Calculated properties

We ran DFT (r2SCAN) on Ag2BeGeS4 in I-4 and found that its pressure coefficient of the band gap dE_g/dP is 44.9 meV/GPa, its theoretical dE_g/d ln V is -3.18 eV, its theoretical dE_g^dir/d ln V is -3.18 eV and its bulk modulus is 70.8 GPa.
When NbS2Br2 in C2/m is calculated with r2SCAN+rVV10, the pressure coefficient of the band gap dE_g/dP is -50.8 meV/GPa, the theoretical dE_g/d ln V is 1.10 eV, the theoretical dE_g^dir/d ln V is 1.00 eV and the bulk modulus is 21.6 GPa.
When beta-K2Hg3Ge2S8 is calculated with r2SCAN+rVV10, the pressure coefficient of the band gap dE_g/dP is -95.2 meV/GPa, the theoretical dE_g/d ln V is 2.29 eV, the theoretical dE_g^dir/d ln V is 3.44 eV and the bulk modulus is 24.1 GPa.
We ran r2SCAN+U on CaMg6VO8 in P4/mmm and found that its pressure coefficient of the band gap dE_g/dP is 36.6 meV/GPa, its theoretical dE_g/d ln V is -5.79 eV, its d ln μ/d ln V of the magnetic moment μ is 0.15 and its bulk modulus is 158 GPa.
When B2 KF is calculated with DFT (r2SCAN), the pressure coefficient of the band gap dE_g/dP is 191 meV/GPa, the theoretical dE_g/d ln V is -8.15 eV, the theoretical dE_g^dir/d ln V is -7.88 eV and the bulk modulus is 42.6 GPa. As measured, it has a bulk modulus of 37 GPa (B2, isothermal, high-pressure phase, extrapolated to zero pressure, static compression).
We ran r2SCAN+rVV10 on Rb2C6O4Br2·2H2O in P21/c and found that its pressure coefficient of the band gap dE_g/dP is -63.4 meV/GPa, its theoretical dE_g/d ln V is 1.27 eV, its theoretical dE_g^dir/d ln V is 1.18 eV and its bulk modulus is 20.0 GPa.
We ran r2SCAN+rVV10 on BaCuInSe3 in Cmcm and found that its pressure coefficient of the band gap dE_g/dP is 46.9 meV/GPa, its theoretical dE_g/d ln V is -2.42 eV, its theoretical dE_g^dir/d ln V is -2.42 eV and its bulk modulus is 51.5 GPa.
When BaGdZn3GaO7 in P63mc is calculated with DFT (r2SCAN), the pressure coefficient of the band gap dE_g/dP is 17.9 meV/GPa, the theoretical dE_g/d ln V is -2.26 eV, the theoretical dE_g^dir/d ln V is -2.26 eV, the d ln μ/d ln V of the magnetic moment μ is 0.02 and the bulk modulus is 126 GPa.
When C10H11BrO in P21 is calculated with r2SCAN+rVV10, the pressure coefficient of the band gap dE_g/dP is -136 meV/GPa, the theoretical dE_g/d ln V is 1.48 eV, the theoretical dE_g^dir/d ln V is 1.31 eV and the bulk modulus is 10.9 GPa.
When theta-Al2O3 is calculated with DFT (r2SCAN), the pressure coefficient of the band gap dE_g/dP is 44.8 meV/GPa, the theoretical dE_g/d ln V is -9.13 eV, the theoretical dE_g^dir/d ln V is -9.99 eV and the bulk modulus is 204 GPa. When Al2O3 (R-3c) is measured, the bulk modulus is 250 GPa (ceramic, hot-pressed, density 3.92 g/cm3, ultrasonic velocity).
We ran DFT (r2SCAN) on Ca7IrN6 in Ibam and found that its pressure coefficient of the band gap dE_g/dP is 0.3 meV/GPa, its theoretical dE_g/d ln V is -0.03 eV, its theoretical dE_g^dir/d ln V is -0.17 eV, its d ln μ/d ln V of the magnetic moment μ is 0.10 and its bulk modulus is 89.1 GPa.
We ran r2SCAN+rVV10 on La2ZnSe4 in Fd-3m and found that its pressure coefficient of the band gap dE_g/dP is -24.4 meV/GPa, its theoretical dE_g/d ln V is 1.36 eV, its theoretical dE_g^dir/d ln V is 1.36 eV and its bulk modulus is 55.5 GPa.
We ran r2SCAN+rVV10 on PtGeS4 in P2/m and found that its pressure coefficient of the band gap dE_g/dP is -178 meV/GPa, its theoretical dE_g/d ln V is 4.93 eV, its theoretical dE_g^dir/d ln V is 2.91 eV and its bulk modulus is 27.7 GPa.
We ran DFT (r2SCAN) on Ba3In2O5F2 in I4/mmm and found that its pressure coefficient of the band gap dE_g/dP is 59.1 meV/GPa, its theoretical dE_g/d ln V is -5.69 eV, its theoretical dE_g^dir/d ln V is -8.13 eV and its bulk modulus is 96.2 GPa.
When AgSnF6 in P-1 is calculated with DFT (r2SCAN), the pressure coefficient of the band gap dE_g/dP is -1.8 meV/GPa, the theoretical dE_g/d ln V is 0.03 eV, the theoretical dE_g^dir/d ln V is 0.06 eV, the d ln μ/d ln V of the magnetic moment μ is -0.04 and the bulk modulus is 19.7 GPa.
We ran DFT (r2SCAN) on Sr2Ga2O5 in Pbca and found that its pressure coefficient of the band gap dE_g/dP is 33.0 meV/GPa, its theoretical dE_g/d ln V is -2.57 eV, its theoretical dE_g^dir/d ln V is -2.57 eV and its bulk modulus is 78.0 GPa.
We ran r2SCAN+U on Ni4GeVO8 in I-4m2 and found that its pressure coefficient of the band gap dE_g/dP is 0.3 meV/GPa, its theoretical dE_g/d ln V is -0.06 eV, its theoretical dE_g^dir/d ln V is -0.48 eV, its d ln μ/d ln V of the magnetic moment μ is 0.12 and its bulk modulus is 204 GPa.
When C18H15FO in Pc is calculated with r2SCAN+rVV10, the pressure coefficient of the band gap dE_g/dP is -75.3 meV/GPa, the theoretical dE_g/d ln V is 0.87 eV, the theoretical dE_g^dir/d ln V is 0.87 eV and the bulk modulus is 11.5 GPa.
When CaSnB12 in Fm-3m is calculated with DFT (r2SCAN), the pressure coefficient of the band gap dE_g/dP is -15.6 meV/GPa, the theoretical dE_g/d ln V is 2.43 eV, the theoretical dE_g^dir/d ln V is 2.43 eV and the bulk modulus is 156 GPa.
We ran r2SCAN+rVV10 on Cu2CdSiTe2Se2 in Fmm2 and found that its pressure coefficient of the band gap dE_g/dP is 44.6 meV/GPa, its theoretical dE_g/d ln V is -2.78 eV, its theoretical dE_g^dir/d ln V is -2.78 eV and its bulk modulus is 62.2 GPa.
When Sc3AlO6 in Cmc21 is calculated with DFT (r2SCAN), the pressure coefficient of the band gap dE_g/dP is 3.3 meV/GPa, the theoretical dE_g/d ln V is -0.57 eV, the theoretical dE_g^dir/d ln V is -0.49 eV and the bulk modulus is 174 GPa.
We ran r2SCAN+U on MoP4O12 in C2/c and found that its pressure coefficient of the band gap dE_g/dP is 20.0 meV/GPa, its theoretical dE_g/d ln V is -0.70 eV, its theoretical dE_g^dir/d ln V is -0.81 eV, its d ln μ/d ln V of the magnetic moment μ is 0.09 and its bulk modulus is 35.3 GPa.
When AgCrS2 in R3m is calculated with DFT (r2SCAN), the pressure coefficient of the band gap dE_g/dP is 2.0 meV/GPa, the theoretical dE_g/d ln V is -0.16 eV, the theoretical dE_g^dir/d ln V is -0.18 eV, the d ln μ/d ln V of the magnetic moment μ is 0.45 and the bulk modulus is 83.1 GPa.
When Na3Ca3AlAs4 in P63mc is calculated with r2SCAN+rVV10, the pressure coefficient of the band gap dE_g/dP is -16.6 meV/GPa, the theoretical dE_g/d ln V is 0.69 eV, the theoretical dE_g^dir/d ln V is 0.69 eV and the bulk modulus is 41.7 GPa.
When BaPtV2O8 in C2/m is calculated with DFT (r2SCAN), the pressure coefficient of the band gap dE_g/dP is 18.0 meV/GPa, the theoretical dE_g/d ln V is -0.84 eV, the theoretical dE_g^dir/d ln V is -0.97 eV and the bulk modulus is 46.8 GPa.
We ran DFT (r2SCAN) on Li6CuCl8 in I4/mmm and found that its pressure coefficient of the band gap dE_g/dP is -40.4 meV/GPa, its theoretical dE_g/d ln V is 1.24 eV, its theoretical dE_g^dir/d ln V is 1.24 eV, its d ln μ/d ln V of the magnetic moment μ is 0.09 and its bulk modulus is 30.6 GPa.
When LiClO4 in Pnma is calculated with DFT (r2SCAN), the pressure coefficient of the band gap dE_g/dP is 96.4 meV/GPa, the theoretical dE_g/d ln V is -2.78 eV, the theoretical dE_g^dir/d ln V is -3.38 eV and the bulk modulus is 28.8 GPa.
We ran r2SCAN+rVV10 on γ-AlO(OH) in Cmc21 and found that its pressure coefficient of the band gap dE_g/dP is 88.6 meV/GPa, its theoretical dE_g/d ln V is -9.10 eV, its theoretical dE_g^dir/d ln V is -9.12 eV and its bulk modulus is 103 GPa. Experiment gives AlO(OH) (Pmn21) a bulk modulus of 152 GPa (powder, static compression).
When LiAuCl4 in C2/c is calculated with DFT (r2SCAN), the pressure coefficient of the band gap dE_g/dP is -15.8 meV/GPa, the theoretical dE_g/d ln V is 0.15 eV, the theoretical dE_g^dir/d ln V is -0.10 eV and the bulk modulus is 9.4 GPa.
When K3ScV2O8 in P-3m1 is calculated with DFT (r2SCAN), the pressure coefficient of the band gap dE_g/dP is 7.6 meV/GPa, the theoretical dE_g/d ln V is -0.42 eV, the theoretical dE_g^dir/d ln V is -0.33 eV and the bulk modulus is 54.8 GPa.
When PbCrPa2O8 in Cmmm is calculated with DFT (r2SCAN), the pressure coefficient of the band gap dE_g/dP is -4.1 meV/GPa, the theoretical dE_g/d ln V is 0.60 eV, the theoretical dE_g^dir/d ln V is 0.03 eV, the d ln μ/d ln V of the magnetic moment μ is 0.05 and the bulk modulus is 145 GPa.
When Li8PtO6 in R-3 is calculated with DFT (r2SCAN), the pressure coefficient of the band gap dE_g/dP is 24.8 meV/GPa, the theoretical dE_g/d ln V is -2.67 eV, the theoretical dE_g^dir/d ln V is -2.67 eV and the bulk modulus is 108 GPa.